First-principles data

BaS3 (C2/m, monoclinic)
functional: PET-OMat-S (machine-learned potential)
cell volume per atom: 25.5 Å^3/atom
measured: BaS3 (P21212): volume = 24.16 Å³/atom (diffraction)

NiCo(TeO3)2 (C2, monoclinic), at 300 K
functional: r²SCAN+U
κ_ph: 2.7 W/(m·K)
lattice thermal conductivity κ_pure of isotopically pure material: 2.7 W/(m·K)
lattice thermal conductivity at a grain size of 100 nm: 2.0 W/(m·K)
lattice component of thermal diffusivity: 1.2 mm²/s
volumetric specific heat at constant volume: 2.27 MJ/(m³ K)
specific-heat-weighted anharmonic phonon linewidth in percent of frequency: 3.0

Zr6Ga2C (P21/c, monoclinic)
functional: r2SCAN meta-GGA
remark: metallic, and in good metals electrons carry most of the heat
Pugh's ductility index (B/G): 2.00
longitudinal wave speed c_L: 5.23 km s⁻¹
v_t: 2.86 km s⁻¹
average sound velocity: 3.19 km s⁻¹
Debye temperature (Θ_D): 351 K
minimal lattice thermal conductivity (k_min): 0.83 W/(m·K)

CrZrS2Br2 (Pmm2, orthorhombic)
functional: r²SCAN+rVV10
formation energy from the elements: -1.39 eV per atom